mBJ run on HfZrPt2AlBi [#82], +2% [001] uniaxial strain finished: calculated band-gap energy = 0.98 eV
DFT-HSE06 run on BeZnSiGeAs4 [#5], ordered C2 structure finished: calculated band-gap energy = 1.46 eV
DFT-HSE06 run on CuMg2GaS4 [#121] finished: calculated band-gap energy = 2.96 eV
DFT-r2SCAN run on Na4SnSi2Se6 [C2] finished: calculated band-gap energy = 2.01 eV
WC run on ordered Mg2NBr0.5I0.5 [#166] finished: calculated band-gap energy = 0.42 eV
optB88-vdW+U run on Ba2CoZnO2Se2 [#156] (remark: not the ground state) finished: calculated band-gap energy = 1.34 eV
DFT-HSE06 run on CaMnIrGe2 [I-4m2] finished: calculated band-gap energy = 0.00 eV
DFT-HSE06 run on Ca3CoRhO6 [#167] finished: calculated band-gap energy = 1.27 eV
DFT-HSE06 run on Hf3Ni2Si4 [C2/m] finished: calculated band-gap energy = 0.00 eV
DFT-HSE06 run on Ba3PtAl10O20 [#12] finished: calculated band-gap energy = 4.63 eV
DFT-HSE06 run on Rb3HCl2 [#164], (10-10) surface plane, 11.7 Å thick finished: calculated band-gap energy = 3.31 eV
mBEEF run on rock-salt ScS [Fm-3m] finished: calculated band-gap energy = 0.00 eV; vs lab value: band gap 0 eV (metallic, no gap)